Laboratory data

[lab-measured] LaHg2 (C32, P6/mmm, Z = 1): volume of the conventional unit cell = 77.36 Å³
[lab-measured] AmAs (NaCl type, Fm-3m, 8 atoms per cell): volume of the conventional unit cell = 202.7 Å³
[lab-measured] C9H8Cl3NO2 (P-1, 46 atoms per cell, 298 K, diffraction): volume of the conventional unit cell = 547 Å³
[lab-measured] TbFeSb3 (Pbcm, Z = 8, 298 K, diffraction): volume of the conventional unit cell = 912.1 Å³
[lab-measured] Cs2TeCl6 (K2PtCl6 type (J1_1), Fm-3m, 36 atoms per cell): volume of the conventional unit cell = 1148 Å³
[lab-measured] MnPd (β, CsCl type, Pm-3m, 2 atoms per cell, approximate): volume of the conventional unit cell = 31.55 Å³
[lab-measured] Nb3Ge (β-W, Pm-3n, 8 atoms per cell): volume of the conventional unit cell = 137.9 Å³
[lab-measured] Eu2In (Pnma, 12 atoms per cell, diffraction): volume of the conventional unit cell = 427.6 Å³
[lab-measured] In4Ag9 (P-43m, 52 atoms per cell, diffraction): volume of the conventional unit cell = 976.8 Å³
[lab-measured] RbSmO2 (R-3m, hexagonal axes, 12 atoms per cell, diffraction): volume of the conventional unit cell = 218.8 Å³
[lab-measured] TaS3 (P21/m, Z = 6, diffraction): volume of the conventional unit cell = 445.5 Å³
[lab-measured] Ti3Pd5 (tetragonal tP8, P4/mmm, 8 atoms per cell): volume of the conventional unit cell = 121.8 Å³
[lab-measured] NpPd3 (Pm-3m, Z = 1, X-ray powder diffraction): volume of the conventional unit cell = 67.37 Å³
[lab-measured] TiFe2 (MgZn2 type, P63/mmc, 12 atoms per cell, 64.6 at% Fe): volume of the conventional unit cell = 154.3 Å³
[lab-measured] Sm2O3 (Ia-3, Z = 16, X-ray powder diffraction): volume of the conventional unit cell = 1307 Å³
[lab-measured] Na2BeSi2O6 (Fddd, Z = 24, diffraction): volume of the conventional unit cell = 3059 Å³
[lab-measured] HgLi (cP2, Pm-3m, Z = 1): volume of the conventional unit cell = 35.94 Å³
[lab-measured] TbGa (Cmcm, 8 atoms per cell, diffraction): volume of the conventional unit cell = 193 Å³
[lab-measured] AgZn (β', cP2, Pm-3m, Z = 1): volume of the conventional unit cell = 31.55 Å³
[lab-measured] MnAgI3O9 (P-1, Z = 4, 293 K, diffraction): volume of the conventional unit cell = 858.8 Å³
[lab-measured] Rh (fcc, Fm-3m, 4 atoms per cell, 298 K): volume of the conventional unit cell = 55.01 Å³
[lab-measured] TlSmSe2 (α-NaFeO2 type, R-3m, hexagonal axes, 12 atoms per cell): volume of the conventional unit cell = 364.8 Å³
[lab-measured] H6C3S4 (P21/c, Z = 4, 294 K, diffraction): volume of the conventional unit cell = 661.4 Å³
[lab-measured] PIBr6 (Pnma, Z = 4, 200 K, diffraction): volume of the conventional unit cell = 1066 Å³